## rhombohedral Rh2ZnB (space group #160)
r²SCAN results
volume: 12 Å³ per atom

## rosiaite-type CaSb2O6, -4.5% biaxial strain in the (0001) plane
PET-OMat-S+D3(BJ) (machine-learned potential) results
volume: 13 Å³ per atom
observed: unstrained CaSb2O6 (P-31m): volume = 13.27 Å³/atom (294 K, diffraction)